First-principles data

r2SCAN+rVV10 with HSE06 band edges gives the Ge(110)/AlP(110) heterojunction a valence-band edge of Ge above that of AlP of 1.96 eV and a conduction-band edge of Ge above that of AlP of 0.36 eV.
HSE06 predicts that monoclinic Cd₃O₂S(010) (space group #9) (11.3 Å film) has an average nearest-neighbor distance ⟨d_NN⟩ of 2.208 Å, a slab thickness between the outermost nuclei of 10.01 Å and a shortest nearest-neighbor distance of 2.072 Å.
r²SCAN predicts that Cs2CrO4 (space group Pnma) has an optical dielectric constant of 2.81, a lattice contribution to the static dielectric constant of 4.21, an index of refraction (n) of 1.68, a Δn of 0.016, an electronic zero-frequency reflectivity R(0) of 0.064 and an electronic dipole polarizability of 13.4 Å³ per formula unit. When it is measured, the refractive index is 1.75 (powder, at 589 nm, least principal value, grain immersion in white light).
r²SCAN predicts that V migration by the interstitial mechanism in Al2O3 (space group C2/m) (θ-phase, charge +2, unpaired electrons: 3) (remark: r2SCAN's barrier changed by +0.36 eV from the smaller supercell to the larger, so it may not be converged in the cell's size; By the program's test, r2SCAN's top is a crossing of two electronic states, and not a smooth saddle) has a migration energy along [0 1 0] of 0.77 eV, an activation barrier for migration along the (2 0 -1) plane (upper bound) of 1.52 eV and an upper bound for the barrier height of long-range 3-D migration of 1.68 eV.
EV93 gives tetragonal ordered Mg₀.₂₅Hg₀.₂₅Zn₀.₅S (space group #121) a mean high-frequency relative permittivity of 5.348, a directionally averaged long-wavelength refractive index of 2.312 and a birefringence n_∥ − n_⊥ relative to the optic axis of 0.021.
a dielectric-dependent hybrid+SOC predicts that BiSc0.5In0.5O3/Sr0.5Ca0.5ZrO3 on BiScO3(001) has a valence-band edge of BiSc₀.₅In₀.₅O₃ above that of Sr₀.₅Ca₀.₅ZrO₃ of 1.327 eV, a computed E_g(BiSc₀.₅In₀.₅O₃) of 3.562 eV and a computed E_g(Sr₀.₅Ca₀.₅ZrO₃) of 6.003 eV.
r2SCAN+rVV10 predicts that orthorhombic ordered VS₀.₅Se₁.₅ (space group #31) (+3% biaxial strain in the (001) plane) has a spin polarization ratio near the Fermi energy of 66.84 %, a highest spin moment of any atom of 1.371 Bohr magnetons, an elastic strain energy of 12.90 meV per atom and an average in-plane stress (tensile positive) of 3.296 GPa.
r²SCAN predicts that W2CrFe3 (space group R-3m) has a free-carrier plasma frequency of 2.39 eV, a square root of the mean-square Fermi velocity of 1.41 ×10⁵ m/s, a λ × ρ_0 of 13.3 ×10⁻¹⁶ Ω m², a minimum plasma energy ħω_p of 2.23 eV, a largest principal value of ω_p of 2.46 eV and a ρλ along the most favorable axis of 12.7 ×10⁻¹⁶ Ω m².
r2SCAN with HSE06 band edges predicts that V on Tb's site in TbSF (space group P4/nmm) has a zero-phonon line for hole capture in charge state -1 of 1.42 eV.
r2SCAN+rVV10 gives orthorhombic Cs-Rb-Ag-Bi compound CsRbAgBi (space group #40) a b-axis electron effective mass of 0.19 m₀, an effective mass of electrons along the crystallographic a axis of 0.23 m₀ and a m_e* along c of 0.25 m₀.
HSE06 predicts that the point defect Oᵢ in monoclinic Nb₂O₂(Se₂O₅)(SeO₃)₂ (space group #7) (remark: further charges may be stable) has a charge-state transition level (0/2-) referenced to the VBM of 2.30 eV and a charge-state transition level (0/2-) under the CBM of 1.41 eV.
r²SCAN gives orthorhombic La-Cu-Zn compound La₃Cu₃Zn₈ (space group #71) an elastic stiffness C11 of 131 GPa, an elastic stiffness C12 of 60.1 GPa, an elastic stiffness C13 of 44.1 GPa, an elastic stiffness C22 of 99.5 GPa, an elastic stiffness C23 of 67.6 GPa and an elastic stiffness C33 of 100 GPa.